formula, space group, method, average volume per atom [A^3/atom], measured
NiCr2O4, Ima2, r²SCAN+U, 10, NiCr2O4 (I41/amd): volume = 10.07 Å³/atom (diffraction)
Ca6GaN5, "P63/mcm, #193", r²SCAN, 17, -